DFT results

Crystal  Space group  Case  lab value  Theory  Remark  Result
Cu3Sn with 6 of 30 Cu atoms replaced by Ni and 1 of 10 Sn atoms by Pb  -  -  -  r2SCAN  -  relative volume of formation -10.5 %; enthalpy of formation from the elements -0.0187 eV/atom; energy relative to competing phases 0.070 eV/atom
BaZnSi  C2/m  -  -  r2SCAN  -  E above hull 111 meV atom⁻¹; cohesive energy (E_coh) 3.08 eV per atom; density of states at the Fermi level 0.11 per eV per atom; γ_bare 0.78 mJ/(mol K²); ρ_calc 5.24 g cm⁻³
NiIr2Se4  #12  uniaxial strain ε = -2.4% along [001]  -  PBEsol+DMFT  -  electronic heat capacity coefficient 18.144 mJ/(mol K²)
Ca3EuSb2O  #107  -  -  r²SCAN+rVV10  -  E above hull 2 meV atom⁻¹; cohesive energy (E_coh) 4.38 eV per atom; density of states at the Fermi level 0.04 per eV per atom; γ_bare 0.63 mJ/(mol K²); ρ_calc 4.88 g cm⁻³; formation energy with SOC -1.886 eV per atom
CsRh2O4  #59  -  -  r2SCAN  -  E above hull 0.0 meV atom⁻¹; cohesive energy (E_coh) 4.46 eV per atom; density of states at the Fermi level 0.55 per eV per atom; γ_bare 9.03 mJ/(mol K²); ρ_calc 5.93 g cm⁻³
LaFeGe  #129  -  -  r2SCAN  -  E above hull 147 meV atom⁻¹; cohesive energy (E_coh) 4.64 eV per atom; density of states at the Fermi level 0.66 per eV per atom; γ_bare 4.71 mJ/(mol K²); ρ_calc 6.87 g cm⁻³
RuPdAs  #129  -  -  PBEsol+DMFT  -  electronic heat capacity coefficient 11.898 mJ/(mol K²)
Mg2TeSe  #160  -  -  r²SCAN+rVV10  -  phonon contribution to the entropy (T = 50 K) 21.6 J/(mol K); phonon contribution to the entropy (T = 100 K) 53.2 J/(mol K); phonon contribution to the entropy (T = 200 K) 104.8 J/(mol K); phonon contribution to the entropy (T = 298 K) 140.4 J/(mol K); phonon contribution to the entropy (T = 600 K) 207.2 J/(mol K); phonon contribution to the entropy (T = 1000 K) 257.6 J/(mol K)
Ni2PtSi4  #166  -  -  r2SCAN  -  heat capacity at 50 K and constant volume 28.7 J/(mol K); heat capacity at 100 K and constant volume 74.2 J/(mol K); heat capacity at 200 K and constant volume 131.6 J/(mol K); heat capacity at 298 K and constant volume 152.6 J/(mol K); heat capacity at 600 K and constant volume 168.7 J/(mol K); heat capacity at 1000 K and constant volume 172.2 J/(mol K)
NbWSi  #69  at the lattice parameters of HfWSi  -  PBEsol+DMFT  -  electronic heat capacity coefficient 7.137 mJ/(mol K²)
melt-quenched amorphous Ti0.71Nb0.09Te0.2O2.045  -  -  -  r²SCAN+rVV10  a learned potential made the glass  vibrational entropy at 300 K 2.25 k_B per atom; E_ZPE 72.1 meV atom⁻¹
MgHf4InC2  #187  -  -  r2SCAN  -  E above hull 26 meV atom⁻¹; cohesive energy (E_coh) 6.27 eV per atom; density of states at the Fermi level 0.39 per eV per atom; γ_bare 7.28 mJ/(mol K²); ρ_calc 10.16 g cm⁻³; formation energy with SOC -0.679 eV per atom
V5Se4  #87  +0.75% (001) biaxial strain  -  PBEsol+DMFT  -  electronic heat capacity coefficient 24.201 mJ/(mol K²)
Sc2MgRh3  #164  -  -  r2SCAN  -  E above hull 6 meV atom⁻¹; cohesive energy (E_coh) 5.28 eV per atom; density of states at the Fermi level 0.30 per eV per atom; γ_bare 4.26 mJ/(mol K²); ρ_calc 7.35 g cm⁻³
Ag2CdGeS4  Pmn21  -  -  r²SCAN+rVV10, harmonic  -  upper bound over lower bound of the lowest forbidden phonon frequency range (DFT-r2SCAN, 1 if there is none) 1.19; r2SCAN ZPE 34.1 meV atom⁻¹; r2SCAN vibrational entropy at 298 K 294.4 J/(mol K)
PrTiGe  P4/nmm  +0.8% biaxial strain in the (100) plane  -  PBEsol+DMFT  -  electronic heat capacity coefficient 12.534 mJ/(mol K²)
MgMnPdAu  F-43m  -  -  r2SCAN  -  E above hull 49 meV atom⁻¹; cohesive energy (E_coh) 3.64 eV per atom; density of states at the Fermi level 0.28 per eV per atom; γ_bare 2.64 mJ/(mol K²); ρ_calc 9.86 g cm⁻³; formation energy with SOC -0.537 eV per atom
hexagonal CoNiP  P-62m  -  -  PBEsol+DMFT  -  electronic heat capacity coefficient 6.984 mJ/(mol K²)
Zr2CrSi2  P4/mbm  -  -  r2SCAN  -  E above hull 95 meV atom⁻¹; cohesive energy (E_coh) 5.53 eV per atom; density of states at the Fermi level 0.71 per eV per atom; γ_bare 8.40 mJ/(mol K²); ρ_calc 5.63 g cm⁻³
Ti5Sb8  I4122  -  -  r2SCAN  -  E above hull 19 meV atom⁻¹; cohesive energy (E_coh) 3.81 eV per atom; density of states at the Fermi level 0.45 per eV per atom; γ_bare 13.8 mJ/(mol K²); ρ_calc 7.21 g cm⁻³; formation energy with SOC -0.442 eV per atom
MoCoIr2  #40  -  -  r2SCAN  -  E above hull 53 meV atom⁻¹; cohesive energy (E_coh) 6.37 eV per atom; density of states at the Fermi level 0.52 per eV per atom; γ_bare 4.88 mJ/(mol K²); ρ_calc 16.39 g cm⁻³; formation energy with SOC -0.220 eV per atom
Y4In2CN  P-3m1  -  -  r2SCAN  -  E above hull 109 meV atom⁻¹; cohesive energy (E_coh) 5.07 eV per atom; density of states at the Fermi level 0.43 per eV per atom; γ_bare 8.08 mJ/(mol K²); ρ_calc 5.74 g cm⁻³
Mg (magnesium)  #166  -  Mg (P63/mmc): cohesive energy = 146.4 kJ/mol (enthalpy of atomisation), Sommerfeld coefficient = 1.3 mJ/(mol K²) (from the heat capacity); Mg (hex, P63/mmc): density = 1.74 g/cm³  r2SCAN  -  E above hull 6 meV atom⁻¹; cohesive energy (E_coh) 1.71 eV per atom; density of states at the Fermi level 0.35 per eV per atom; γ_bare 0.83 mJ/(mol K²); ρ_calc 1.78 g cm⁻³
YNi2Ge3  #139  -  -  r2SCAN  -  E above hull 12 meV atom⁻¹; cohesive energy (E_coh) 4.76 eV per atom; density of states at the Fermi level 0.48 per eV per atom; γ_bare 6.84 mJ/(mol K²); ρ_calc 7.18 g cm⁻³